With r2SCAN+U, we obtain for monoclinic NaNiSO₄F in C2/c a maximum local spin magnetic moment μ_spin within a sphere of 1.72 Bohr magnetons and a ΔE (lowest non-altermagnetic order minus lowest altermagnetic order) of -1.6 meV per magnetic atom.
With r2SCAN, we obtain for Mg2Al3TiS8 in R-3m a maximum local spin magnetic moment μ_spin within a sphere of 0.78 Bohr magnetons.
With r2SCAN+U, we obtain for monoclinic sodium iron double tungstate (NaFeW₂O₈) in P2/c a maximum local spin magnetic moment μ_spin within a sphere of 3.96 Bohr magnetons. Measurements on it find an ordered moment of 4.5 μB (single crystal, for Fe, 1.6 K, single-crystal neutron diffraction).
With r2SCAN, we obtain for monoclinic Pd₈CrMo₂ in C2/m a maximum local spin magnetic moment μ_spin within a sphere of 3.42 Bohr magnetons.
Calculations on Y2MnPt3Si4 in P-4m2 with r2SCAN yield a maximum local spin magnetic moment μ_spin within a sphere of 3.46 Bohr magnetons.
Calculations on orthorhombic Al₄NiGd in Cmcm with r2SCAN yield a maximum local spin magnetic moment μ_spin within a sphere of 7.13 Bohr magnetons.
With r2SCAN, we obtain for monoclinic AuFeY₄ in C2/c a maximum local spin magnetic moment μ_spin within a sphere of 2.38 Bohr magnetons.
Calculations on Cu2Cr3NbS8 in Pmna with r2SCAN yield a maximum local spin magnetic moment μ_spin within a sphere of 2.73 Bohr magnetons and a ΔE (lowest non-altermagnetic order minus lowest altermagnetic order) of -9.6 meV per magnetic atom.
With r2SCAN, we obtain for tetragonal AlZnIr₂Co₂Zr₂ in P-4m2 a maximum local spin magnetic moment μ_spin within a sphere of 1.37 Bohr magnetons and a ΔE (lowest non-altermagnetic order minus lowest altermagnetic order) of -6.0 meV per magnetic atom.
Calculations on NiPt3Cu2 in P4/mmm with r2SCAN yield a maximum local spin magnetic moment μ_spin within a sphere of 1.08 Bohr magnetons.
Calculations on ThCr2Si2-type TlCo2S2 in I4/mmm with r2SCAN yield a maximum local spin magnetic moment μ_spin within a sphere of 2.17 Bohr magnetons. Measurements on it find an ordered moment of 0.82 μB (for Co, saturated moment per Co).
Calculations on Ag2PdIrF8 in P-1 with r2SCAN yield a maximum local spin magnetic moment μ_spin within a sphere of 0.46 Bohr magnetons.